Simulation summary

| Formula | Space group | Case | Method | Result | measured |
|---|---|---|---|---|---|
| SnSi5C6 | P31m | - | LDA | calculated minimum direct band gap 2.421 eV | - |
| Na2ScBiSe2S2 | P2/m | +1.5% biaxial strain in the (001) plane | HSE06 | calculated minimum direct band gap 2.662 eV; median photon energy of the optical transitions 5.197 eV; E(ε) − E(0) 3.287 meV atom⁻¹; average in-plane stress (tensile positive) 1.595 GPa | - |
| NaK2AgO2 | I4/mmm | - | PBEsol+D3 | calculated minimum direct band gap 1.321 eV | - |
| ordered Na0.5Li0.5SrCl3 | R3 | - | HSE06 | calculated minimum direct band gap 6.768 eV | - |
| Rb2HfCl2Br4 | C2/m | - | r2SCAN | calculated minimum direct band gap 3.668 eV | - |
| ordered Sn0.125Si0.875 | P-4m2 | (001) in-plane biaxial strain of +1% | HSE12s | calculated minimum direct band gap 0.829 eV | - |
| K2SiGeH6 | Pm | - | r2SCANh+SOC | calculated minimum direct band gap 3.235 eV | - |
| CsRhSe2 | R3m | - | rSCAN | calculated minimum direct band gap 1.283 eV | - |
| CaTe | Pm-3m | at 1 GPa | r2SCAN | calculated minimum direct band gap 0.206 eV | - |
| BaAgPSe4 | I-4 | constrained to the BaAgPS4 lattice | HSE06 | calculated minimum direct band gap 2.335 eV; median photon energy of the optical transitions 6.369 eV | - |
| ZnScAlSSe3 | P1 | - | PBEsol | calculated minimum direct band gap 2.362 eV | - |
| CsZn4P3 | R-3m | - | HSE06 | calculated minimum direct band gap 1.286 eV | - |
| C18H10Cl2O2S2 | P-1 | at 1.5 GPa | evGW0@r2SCAN | calculated minimum direct band gap 2.924 eV | C18H10Cl2O2S2 (P-1) at ambient pressure: optical gap = 2.08 eV (295 K, optical spectroscopy) |
| ScGaAl2N4 | P-42m | +1.5% biaxial strain in the (001) plane | r2SCAN | calculated minimum direct band gap 3.765 eV | - |
| NaCu3O2 | P-3m1 | - | PBE0-1/3 | calculated minimum direct band gap 3.883 eV | - |
| Ga2Te5 | I4/m | +0.75% uniaxial strain along [100] | GLLB-SC | calculated minimum direct band gap 1.800 eV | Ga2Te5 (I4/m): smallest direct gap = 1.36 eV (film, optical absorption corrected for scattering) |
| wurtzite AlAs | P63mc | +1.2% uniaxial strain along [0001] | EV93 | calculated minimum direct band gap 2.221 eV | unstrained AlAs (phase not stated): smallest direct gap = 3.13 eV (4 K) |
| BiInO3 | P2/m | - | DD-RSH-CAM | calculated minimum direct band gap 3.608 eV | - |
| GeBi4Te7 | P-3m1 | +1.5% [1-100]/[0001] shear strain | r2SCAN+rVV10 | calculated minimum direct band gap 0.778 eV | unstrained GeBi4Te7 (P-3m1): band gap = 0.22 eV (0 K, intrinsic conductivity against temperature) |
| Ag2CdGeS4 | I-42m | +2% strain along [100], no Poisson relaxation | GLLB-SC | calculated minimum direct band gap 1.515 eV | unstrained Ag2CdGeS4 (Pna21): band gap = 2.32 eV (UV/vis/NIR diffuse reflectance) |
| vacancy-ordered double perovskite Cs2PtCl6 | Fm-3m | +0.8% uniaxial strain along [110] | HSE06 | calculated minimum direct band gap 3.455 eV | unstrained Cs2PtCl6 (Fm-3m): optical gap = 2.16 eV (powder) |
| NaSbV4O12 | P-1 | (001) in-plane biaxial strain of +1% | HSE06 | calculated minimum direct band gap 2.492 eV | - |
| Cs2Al2As2S | C2/m | - | HSE06 | calculated minimum direct band gap 2.447 eV | - |
| SO2 | Pmc21 | - | PBEsol+D3 | calculated minimum direct band gap 4.250 eV | - |